Task: estimate the HSE06 hybrid DFT result for As on Ti's site in amorphous SrTiO3 (remark: this method failed its lab check; a learned potential made the glass).
Answer: standard deviation over sites of the transition level above valence band (+1/0) 0.23 eV, standard deviation over sites of the transition level above valence band (0/-1) 0.24 eV and standard deviation over sites of the transition level above valence band (+1/-1) 0.15 eV

Q: What does r2SCAN meta-GGA give for La2RuAl3 [R-3m]?
A: The mean interband ε2 from 800 to 2500 nm is 44.

Q: What does r2SCAN+U give for Na$_{3}$Fe$_{3}$(PO$_{4}$)$_{4}$ [C2/c]?
A: The nearest neighbours (P–O) is 1.50 Å, the nearest neighbours (Fe–O) is 1.94 Å and the nearest neighbours (Na–O) is 2.31 Å.

Task: estimate the HSE06 hybrid DFT result for MgNi$_{2}$Cu$_{3}$ [P6/mmm].
Answer: shear modulus (Hill average) 56.77 GPa, Young's modulus (Hill average) 146.7 GPa, elastic constant C11 187.8 GPa, elastic constant C12 83.15 GPa, elastic constant C13 70.15 GPa and elastic constant C33 241.8 GPa

Task: estimate the r2SCAN meta-GGA result for the (11-20) surface of Pt3NiAl5 [P3m1] (4.1 Å film).
Answer: mean distance to the nearest neighbour 2.418 Å, distance between the film's outermost nuclei 2.505 Å and shortest distance between two atoms 2.346 Å

Task: estimate the HSE06 hybrid DFT result for the (001) surface of Pt2Pd5 [C2/m] (6.1 Å film) (remark: doubtful: it includes the strain energy of another functional's geometry).
Answer: surface energy 1.6 J/m2

Task: estimate the r2SCAN meta-GGA result for CsPo$_{2}$O$_{6}$ [Fd$\bar{3}$m].
Answer: mean Bader charge (Cs) 0.92 e, mean Bader charge (Po) 2.91 e and mean Bader charge (O) -1.12 e

Task: estimate the DFT (PBEsol) result for HfC$_{2}$ [Cmmm].
Answer: volume 10 Å³/atom

Task: estimate the HSE06 + SOC result for hole transport in 2H-AgAlO$_{2}$.
Answer: Seebeck coefficient at 300 K (doping 1e+18 per cm³) 817 μV/K, Seebeck coefficient at 300 K (doping 1e+19 per cm³) 619 μV/K, Seebeck coefficient at 300 K (doping 1e+20 per cm³) 420 μV/K and Seebeck coefficient at 300 K (doping 1e+21 per cm³) 220 μV/K

Task: estimate the r2SCAN with HSE06 band edges result for Si on V's site in Cu3VTe3S [R3m] (in the growth that favours it most).
Answer: formation energy with Fermi level in mid gap 0.94 eV

Q: What does r2SCAN meta-GGA give for Ca$_{2}$Ta$_{2}$O$_{7}$ [P2$_{1}$]?
A: The volume is 13 Å³/atom.
Experiment gives Ca2Ta2O7 (Fd-3m) a volume of 12.67 Å³/atom (diffraction).

Task: estimate the DFT-LDA result for Bi$_{2}$AlS$_{4}$I [C2/m] (+2% (001) biaxial strain).
Answer: calculated band gap 1.6 eV

Q: What does HISS give for a ZnP$_{2}$(100) slab [Pna2$_{1}$] (18.4 Å thick layer)?
A: The calculated band gap is 2.4 eV.
Experiment gives bulk ZnP2 (β, monoclinic) a band gap of 1.6 eV (single crystal, exciton series limit, exciton absorption series).

Q: What does r2SCAN meta-GGA give for a BaF$_{3}$(010) slab [Pmmn] (top layer F, then BaF)?
A: The empty surface states below conduction bottom is 0.40 eV and the tensile surface stress averaged over directions is 0.4 N/m.

Task: estimate the r2SCAN meta-GGA result for Y$_{8}$RhPd$_{2}$ [C2/m].
Answer: field gradient Vzz (Rh) -4.48 ×10²¹ V/m², field gradient's asymmetry (Rh) 0.42, field gradient Vzz (Pd) -8.88 ×10²¹ V/m², field gradient's asymmetry (Pd) 0.50, quadrupole coupling size (Pd) 142 MHz and highest NQR line (Pd) 40.7 MHz

Q: What does HSE06 hybrid DFT give for the (C$_{\mathrm{S}}$ + N$_{\mathrm{S}}$) complex in 2H-MoS$_{2}$ [P6$_{3}$/mmc]?
A: The binding energy (positive if they attract) (Fermi level at the valence band's top) is 0.60 eV, the binding energy (positive if they attract) (Fermi level at mid-gap) is 0.80 eV and the binding energy (positive if they attract) (between neutral defects) is 0.60 eV.

Q: What does r2SCAN meta-GGA give for Nb$_{2}$ZnIn [P4/mmm]?
A: The interband ε2 (3 eV) is 21 and the interband ε2 (5 eV) is 10.

Task: estimate the r2SCAN meta-GGA result for Sr$_{16}$LuSc$_{15}$O$_{40}$ [Cm].
Answer: energy of formation -3.4 eV/atom

Q: What does HSE06 hybrid DFT give for YScInN$_{3}$ [P2/m]?
A: The calculated smallest direct gap is 2.351 eV.

Task: estimate the r2SCAN meta-GGA result for CrBON [Pmc21].
Answer: energy of formation -1.2 eV/atom

Q: What does r2SCAN+rVV10 give for ScTi$_{3}$N$_{5}$ [Cmcm]?
A: The density is 4.73 g/cm³, the energy above competing phases is 28 meV/atom, the cohesive energy is 6.63 eV/atom and the states at Fermi level is 0.02 per eV per atom.

Task: estimate the r2SCAN meta-GGA result for Y$_{2}$Co$_{14}$Ga$_{3}$ [R3m].
Answer: electrons per atom (filled shells, Ga 4p) 2.7 and band centre from the Fermi level (filled shells, Ga 4p) -3.57 eV

Q: What does a photodiode's simulation (drift-diffusion from r2SCAN and HSE06, with an input set by hand) give for Y3Si6N11 [P4bm] (wavelength: 193, thickness: 2000, diameter: 50, bias: 3, gap: HSE06, bands: semilocal, electron mobility: 20) (remark: with an input set by hand)?
A: The photodiode bandwidth is 1.36 GHz, the quantum efficiency at 193 nm is 100 %, the bandwidth-efficiency product is 1.36 GHz and the saturation current density is 122.5 A/cm².

Task: estimate the r2SCAN+D3(BJ) result for GaAsO4 [F-43m].
Answer: lowest optical phonon at the zone centre (negative if imaginary) -149.6 cm⁻¹, mean electronic relative permittivity 2.213, long-wavelength refractive index (mean over directions) 1.488 and birefringence (extraordinary less ordinary index) 0.000